GGA-PBEsol run on orthorhombic HfZr5GaSb2 (Amm2) finished: atomic volume = 21.2 Å³/atom
r2SCAN+rVV10 run on orthorhombic GeI3Br (Pmn21) finished: formation energy from the elements = -0.37 eV atom⁻¹
r2SCAN+rVV10 run on monoclinic CoRhTe4 (P2/m) finished: interband part of Im ε(ω) at a photon energy of 3 eV = 11, interband part of Im ε(ω) at a photon energy of 5 eV = 6.3
r2SCAN+rVV10 run on monoclinic CaPtBr5 (C2/c) finished: unscreened free-carrier plasma energy ħω_p = 2.52 eV, smallest eigenvalue of the unscreened plasma frequency tensor = 0.09 eV, lowest plasmon energy = 2.75 eV, width of the transparent region above the plasmon frequency = 2.37 eV, solar absorptance of an opaque sample = 65 %, light transmittance τv of a 10 nm layer = 78 %
r²SCAN run on tetragonal Sc2CoPt (P4/mmm) finished: NN Sc–Co separation = 2.80 angstrom, NN Sc–Pt separation = 2.80 angstrom
r2SCAN+SOC run on tetragonal BeCdSn2As4 (I-4), valence-band holes (remark: The undoped crystal's own electrons and holes change the coefficient by 10 μV/K or more up to 10¹⁸ per cm³ at 600 K and up to 10¹⁹ at 900 K, and the second set's often at heavier doping and lower temperature too. Those values, of which some even have their sign reversed, hang on the gap, and on giving electrons and holes the same relaxation time. r2SCAN usually makes a gap too narrow. HSE06 gives these bands a gap of 0.77 eV) finished: thermoelectric power at 300 K and a carrier density of 1e+18 cm⁻³ = 363 uV/K, thermoelectric power at 300 K and a carrier density of 1e+19 cm⁻³ = 211 uV/K, thermoelectric power at 300 K and a carrier density of 1e+20 cm⁻³ = 100 uV/K, thermoelectric power at 300 K and a carrier density of 1e+21 cm⁻³ = 40 uV/K
LDA (VWN) run on cubic CaIn2O4 (Fd-3m), on the lattice of CaY2O4 finished: calculated minimum direct energy gap = 1.529 eV; vs experiment: unstrained CaIn2O4 (orthorhombic, Pnma): band gap = 3.88 eV (powder, diffuse reflectance)
GGA-PBEsol run on hexagonal ordered GaSb0.25As0.75 (P63mc) finished: C44 = 30.89 GPa, Hill-averaged Poisson ratio = 0.249, hardness (Vickers, empirical estimate) = 5.729 GPa, speed of sound (longitudinal, polycrystalline) = 4.589 km/s, speed of sound (shear waves, polycrystal) = 2.653 km/s, elastic Debye temperature θD = 303.6 K
HSE06+SOC run on triclinic C4H5AgN4S2 (P-1), conduction electrons finished: maximum power factor divided by relaxation time at 300 K = 8.7 ×10¹⁰ W/(m K² s), maximum power factor divided by relaxation time at 600 K = 11 ×10¹⁰ W/(m K² s), maximum power factor divided by relaxation time at 900 K = 9.9 ×10¹⁰ W/(m K² s)
HSE run on trigonal PuMg2CrH8 (P-3m1) finished: calculated energy band gap = 0.00 eV
HSE06+SOC run on α-KB3H8, conduction electrons finished: maximum power factor divided by relaxation time at 300 K = 18 ×10¹⁰ W/(m K² s), maximum power factor divided by relaxation time at 600 K = 41 ×10¹⁰ W/(m K² s), maximum power factor divided by relaxation time at 900 K = 54 ×10¹⁰ W/(m K² s)
HSE run on tetragonal PdCuZn2 (P4/mmm) finished: DOS near EF (about ±0.2 eV) = 0.269 states/eV per atom, ⟨vF⟩ = 10.06 10⁵ m/s
r2SCAN+rVV10 run on monoclinic Ba6TlSb2I3 (C2/m) finished: magnetic moment = 0.00 Bohr magnetons per atom
r2SCAN+SOC run on tetragonal MgBeS2 (I-42d) finished: spin-orbit split-off energy = 0.087 eV, valence-band spin splitting = 0.00 meV, energy separation of the spin-split conduction bands = 0.00 meV
r²SCAN run on orthorhombic Li2CdSiO4 (Pnma) finished: elastic tensor component C44 = 48.9 GPa, elastic tensor component C55 = 37.6 GPa, elastic tensor component C66 = 47.3 GPa
r²SCAN run on cubic Bi12SbO20 (I23) finished: number of electrons in occupied 5p states per Sb atom = 1.2, barycentre of the filled part of the Sb 5p band referenced to the Fermi energy = -7.29 eV, number of electrons in occupied 2p states per O atom = 4.8, barycentre of the filled part of the O 2p band referenced to the Fermi energy = -5.34 eV
r2SCAN+rVV10 run on orthorhombic ZrSeCl (Pmmn) finished: width of the hyperbolic frequency range = 1.69 eV, mean ε2 over 800–2500 nm (interband only, no Drude term) = 0.87
r2SCAN with HSE06 band edges run on Sr2MgWO6 (I4/m), interstitial H (remark: further charges may be stable) finished: 0–0 transition energy for hole capture starting from charge state 0 = 3.60 eV, relaxation energy for hole capture in charge state 0 = 0.99 eV, avg. phonon energy (h⁺ capture at q = 0) = 80 meV, lower bound on the Huang–Rhys factor S for hole capture in charge state 0 = 12.3, classical hole capture barrier from the configuration coordinate diagram (initial charge 0) = 1.72 eV, emission peak energy for radiative hole capture in charge state 0 = 2.61 eV
r²SCAN run on Pd6ZnIn (P4/mmm) finished: interband part of Im ε(ω) at a photon energy of 0.5 eV = 59, interband part of Im ε(ω) at a photon energy of 0.75 eV = 48, interband part of Im ε(ω) at a photon energy of 1 eV = 25, interband part of Im ε(ω) at a photon energy of 1.25 eV = 17, interband part of Im ε(ω) at a photon energy of 1.5 eV = 22, interband part of Im ε(ω) at a photon energy of 2 eV = 22
MACE-MPA-0 (machine-learned potential) run on orthorhombic ordered Zr0.5Ti0.5MnCo (C2221) finished: atomic volume = 13.3 Å³/atom
r2SCAN and HSE06 run on triclinic BaAgPdF6 (P1) finished: frequency of the most intense IR-active phonon = 511 cm-1, integrated IR intensity (strongest peak) = 421 km/mol, total IR intensity = 1892 km/mol, highest polar LO phonon frequency = 573 cm-1
r2SCAN+SOC run on orthorhombic In3AsSe3 (Pmn21), valence-band holes (remark: The undoped crystal's own electrons and holes change the coefficient by 10 μV/K or more up to 10¹⁸ per cm³ at 600 K and up to 10¹⁹ at 900 K, and the second set's often at heavier doping and lower temperature too. Those values, of which some even have their sign reversed, hang on the gap, and on giving electrons and holes the same relaxation time. r2SCAN usually makes a gap too narrow. HSE06 gives these bands a gap of 1.01 eV) finished: thermoelectric power at 900 K and a carrier density of 1e+18 cm⁻³ = -172 uV/K, thermoelectric power at 900 K and a carrier density of 1e+19 cm⁻³ = 363 uV/K, thermoelectric power at 900 K and a carrier density of 1e+20 cm⁻³ = 275 uV/K, thermoelectric power at 900 K and a carrier density of 1e+21 cm⁻³ = 96 uV/K
r²SCAN run on LaAlV2O8 (P-3m1) (remark: has imaginary modes) finished: high-frequency relative permittivity = 3.72, refractive index (RI) = 1.93, birefringence = 0.140, optical reflectivity at photon energies below Eg = 0.100, electronic polarizability = 18.5 Å³ per formula unit, highest polar LO phonon frequency = 987 cm-1
r²SCAN run on monoclinic BaCa2MgCd5AsP5 (Cm) finished: magnetic moment = 0.00 Bohr magnetons per atom
Boltzmann equation in r2SCAN+rVV10 run on orthorhombic CaPb3Te4 (Cmmm) finished: off-diagonal fraction κOD/κL at 300 K (BTE, r2SCAN) = 12.50 %, ratio of maximum to minimum directional lattice thermal conductivity at 300 K from the Boltzmann transport equation with the r2SCAN functional = 1.16, 300 K lattice thermal conductivity (LTC) in the lowest-κ direction from r2SCAN Boltzmann transport calculations = 1.38 W/mK, average phonon broadening relative to mode frequency at 300 K from the BTE with the r2SCAN functional = 3.84 %, isotropic average of the lattice thermal conductivity tensor at 300 K (Boltzmann transport, r2SCAN meta-GGA) = 1.49 W/mK
r²SCAN run on monoclinic CuAu5Ge (C2/c) finished: calculated energy band gap = 0.00 eV
r²SCAN run on B2 YAu (Pm-3m) finished: absorption cross section per unit volume of a small sphere in water from 400 to 700 nm = 30 μm²/μm³, absorption cross section per unit volume of a small sphere in water from 700 to 1350 nm = 6.5 μm²/μm³
r²SCAN run on tetragonal Mg2ScSn (P4/mmm), +2.4% biaxial strain in the (001) plane finished: lowest zone-center optical phonon frequency (negative if imaginary) = 139.0 cm-1
r2SCAN+rVV10 with HSE06 band edges run on emplectite BiCuS2, Ni_{Cu} defect finished: full width at half maximum of the emission band at 300 K for electron capture at charge +1 = 0.20 eV
r2SCAN with HSE06 band edges run on chalcopyrite BeSiP2, Vac_{Si} defect, in the growth that favours it most (remark: further charges may be stable) finished: energy of formation for net charge +2 with the electron chemical potential at the VBM = 1.53 eV, energy of formation for net charge +1 with the electron chemical potential at the VBM = 1.88 eV, energy of formation for net charge 0 with the electron chemical potential at the VBM = 2.81 eV, energy of formation for net charge -1 with the electron chemical potential at the VBM = 5.08 eV, energy of formation for net charge -2 with the electron chemical potential at the VBM = 6.69 eV, energy of formation for net charge -3 with the electron chemical potential at the VBM = 8.78 eV
r2SCANh run on orthorhombic PdP2O6 (Pmna), +3% uniaxial strain along [100] finished: calculated minimum direct energy gap = 3.224 eV
BEEF-vdW run on HfNbSn (I4/mmm) finished: DOS near EF (about ±0.2 eV) = 0.520 states/eV per atom